DFT results

Task: estimate the PBE result for ScTe (space group P63/mmc).
Answer: volume 25 Å³ per atom
In experiments on it, the volume is 24.71 Å³/atom (293 K, diffraction).

Task: estimate the PET-OMAD-S (machine-learned potential) result for NiAs-type molybdenum mononitride (uniaxially strained by -2% along [11̄00]).
Answer: volume 10 Å³ per atom
In the lab, unstrained MoN (P63mc) shows a volume of 10.01 Å³/atom (diffraction).

Q: What does r2SCAN give for Cs₂TiOF₄ (space group P4mm, No. 99)?
A: The volume is 22 Å³ per atom.

Task: estimate the r2SCAN result for La2ZrO2N2 (space group I4/mmm).
Answer: volume 16 Å³ per atom

Task: estimate the r2SCAN result for YBeScO₄ (space group Pnma, No. 62).
Answer: volume 12 Å³ per atom

Task: estimate the r²SCAN+rVV10 result for Hf₂ZrS₆ (space group P3̄1m, No. 162).
Answer: volume 23 Å³ per atom

Q: What does r2SCAN give for HfMnAl (space group Amm2)?
A: The volume is 17 Å³ per atom.

Q: What does PBE give for Cs₄HfSe₄ (space group P4̄3m, No. 215) (spin-paired calculation)?
A: The volume is 44 Å³ per atom.